DFT results

Formula & Space group & measured & Theory & Result \\
\hline
cubic FrMgPO4·6H2O & F-43m & - & DFT-r2SCAN & electric field gradient V$_{zz}$ at P 0.00 ×10²¹ V/m² \\
LiNbO$_{3}$ & C2/m & LiNbO3 (R3c): quadrupole coupling 0.0552 MHz (for Li, for ⁷Li) & DFT-r2SCAN & electric field gradient V$_{zz}$ at Li -0.095 ×10²¹ V/m²; quadrupole asymmetry parameter for lithium 0.97; modulus of the lithium nuclear quadrupole coupling e²Qq/h 0.092 MHz; max. NQR freq. (Li) 0.053 MHz; electric field gradient V$_{zz}$ at Nb -3.95 ×10²¹ V/m²; quadrupole asymmetry parameter for niobium 0.07 \\
HgVAsO6 & P312 & - & DFT-r2SCAN & electric field gradient V$_{zz}$ at O -6.93 ×10²¹ V/m²; quadrupole asymmetry parameter for oxygen 0.93; modulus of the oxygen nuclear quadrupole coupling e²Qq/h 4.29 MHz; max. NQR freq. (O) 1.15 MHz \\
cubic Laves phase Au$_{2}$Pb & - & - & DFT-r2SCAN & electric field gradient V$_{zz}$ at Pb 0.00 ×10²¹ V/m² \\